First-principles data

formula, space group, system, theory, remark, result, observed
cubic intermetallic TiPtCuGa, No. 216, -, DFT (r2SCAN), elastically unstable, second-order elastic constant C11 175 GPa; second-order elastic constant C12 182 GPa; second-order elastic constant C44 88.7 GPa, -
ZrCoSn, P-62m, -, DFT (r2SCAN), -, atomic volume 18 Å^3/atom, volume = 17.48 Å³/atom (diffraction)
PdAg4Au, C2/m, -, DFT (r2SCAN), -, atomic volume 17 Å^3/atom, -
tetragonal intermetallic NiGa5, No. 140, -, DFT (r2SCAN), -, orbital-resolved DOS at EF for Ni 3d (eV⁻¹ per Ni atom) 0.28; orbital-resolved DOS at EF for Ga 4s (eV⁻¹ per Ga atom) 0.064; orbital-resolved DOS at EF for Ga 4p (eV⁻¹ per Ga atom) 0.12, -
double perovskite Ba2MnWO6, -, "V_{Ba}^{×}, barium-rich environment", r2SCAN+U, -, change in total magnetic moment 2 μB, -
MgIrPdSn, F-43m, -, DFT (r2SCAN), -, unscreened Drude plasma frequency ħω_p 6.47 eV; lowest plasmon energy 17.89 eV; plasmonic quality factor −ε1/ε2 at 633 nm 0.36; absorptance averaged over the solar spectrum in the opaque limit 36 %; luminous transmittance of a 10 nm thick film 45 %; mean interband ε″ (800–2500 nm) 19, -
rhombohedral CsNi2GeO3(AsO4), No. 148, -, r2SCAN+U+rVV10, -, largest local moment 1.72 μB; magnetisation μ0M 0.00 T; energy gain of the FM state over the most stable alternative spin configuration -2.4 meV per magnetic atom, -
orthorhombic intermetallic FeAl6, No. 63, -, DFT (r2SCAN), -, square root of the a-axis mean-square displacement of Fe at 298 K 0.063 Å; b-axis RMS displacement of Fe at 298 K 0.061 Å; rms thermal displacement of Fe atoms parallel to c at 298 K 0.067 Å; square root of the a-axis mean-square displacement of Al at 298 K 0.077 Å; b-axis RMS displacement of Al at 298 K 0.098 Å; rms thermal displacement of Al atoms parallel to c at 298 K 0.104 Å, -
tetragonal intermetallic AgAu2Zn2, No. 127, -, DFT (r2SCAN), -, calculated E_gap with SO coupling 0.00 eV, -
NaCaBeF5, C2/c, -, DFT (r2SCAN), -, average Bader volume per Na atom 9.5 Å^3; average Bader volume per Ca atom 11.6 Å^3; average Bader volume per Be atom 1.3 Å^3; average Bader volume per F atom 17.1 Å^3, -
monoclinic AuGaSiO5, No. 14, -, r2SCAN+rVV10, -, formation energy per atom -1.8 eV/atom, -
rhombohedral Sn7SBr12, No. 148, -, r2SCAN+rVV10, -, nearest-neighbour bond length d(Sn–Br) 2.91 Å; nearest-neighbour bond length d(Sn–S) 2.95 Å, -
LaGeBO5, P31, "Ge on B's site, in the growth that favours it most", r2SCAN with HSE06 band edges, further charges may be stable, "E_f(q = 0, EF = E_VBM) 2.25 eV; E_f(q = -1, EF = E_VBM) 5.47 eV", -
In0.125Ga0.875As0.5625P0.4375/Al0.0625In0.9375P heterojunction on a (001) GaAs substrate, -, -, HSE06+SOC, -, CBO (Al0.0625In0.9375P relative to In0.125Ga0.875As0.5625P0.4375) -0.175 eV; VBO (In0.125Ga0.875As0.5625P0.4375 relative to Al0.0625In0.9375P) 0.192 eV; calculated bandgap of In0.125Ga0.875As0.5625P0.4375 1.559 eV; calculated bandgap of Al0.0625In0.9375P 1.576 eV, -
tetragonal ZrGeO4, No. 88, "Rh_{Zr}, on 1 of 8 sublattice sites", DFT (r2SCAN), -, ΔE_sub 11.4 eV, -
trigonal rubidium strontium bismuth chloride (RbSrBiCl6), No. 163, -, r2SCAN shifted to the HSE06 gap+SOC, -, direct absorption edge (α = 1 μm⁻¹) 4.07 eV; calculated onset–gap separation (E_onset − E_gap) 0.01 eV; direct absorption edge (α = 10 μm⁻¹) 4.07 eV; direct contribution to the absorption coefficient at 589 nm 0.00 per μm; ideal PCE at 0.5 μm absorber thickness (direct transitions only) 0.0 %, -
rhombohedral Sr4N2BrI, No. 166, "V_{Sr}^{×} (site 2 of 2), pure-element reservoirs, 32-atom supercell", hybrid DFT (HSE06), doubtful: it includes the strain energy of another functional's geometry, formation energy 4.3 eV, -
monoclinic strontium calcium yttrium sulfide (SrCaY2S4), No. 10, -, DFT (r2SCAN), -, orbital-resolved DOS at EF for Sr 4d (eV⁻¹ per Sr atom) 0.33; orbital-resolved DOS at EF for Ca 3d (eV⁻¹ per Ca atom) 0.27; orbital-resolved DOS at EF for Y 4d (eV⁻¹ per Y atom) 0.86; orbital-resolved DOS at EF for S 3p (eV⁻¹ per S atom) 0.058, -
rock-salt MgO, -, Co_{i}, hybrid DFT (HSE06), -, (3+/2+) thermodynamic transition level above the valence band edge 0.32 eV; (3+/2+) thermodynamic transition level below the conduction band edge 6.22 eV; (2+/1+) thermodynamic transition level above the valence band edge 2.68 eV; (2+/1+) thermodynamic transition level below the conduction band edge 3.86 eV; (1+/0) thermodynamic transition level above the valence band edge 4.96 eV; (1+/0) thermodynamic transition level below the conduction band edge 1.58 eV, -
tetragonal nickel gallium silicide (Ni2GaSi), No. 123, -, DFT (r2SCAN), -, interband part of Im ε(ω) at a photon energy of 3 eV 11; interband part of Im ε(ω) at a photon energy of 5 eV 9.7, -
triclinic intermetallic Mg2Zn4Ga3, No. 2, -, DFT (r2SCAN), -, maximum ρλ over the transport axes 15.0 ×10⁻¹⁶ Ω m², -
monoclinic nickel platinum silver oxide (NiPtAg2O4), No. 10, under uniaxial strain of -1.5% in the [010] direction, PET-OMat-S (machine-learned potential), -, energy relative to the unstrained structure 1.504 meV atom⁻¹; σ_uniaxial (tensile > 0) -2.473 GPa, -
cubic ordered Cd0.75Zn0.25Se, No. 215, Dy_{Cd}, hybrid DFT (HSE06), 4f levels left out, (1+/0) thermodynamic transition level above the valence band edge 1.68 eV; (1+/0) thermodynamic transition level below the conduction band edge 0.02 eV, -
"TeO3(0001)/rhombohedral Al2O3(0001) stack, fit 2", -, -, r2SCAN+rVV10, -, work of separation W_sep 3.32 J/m2; shortest film–substrate distance 1.78 Å; interface dipole potential step ΔV 0.320 eV, -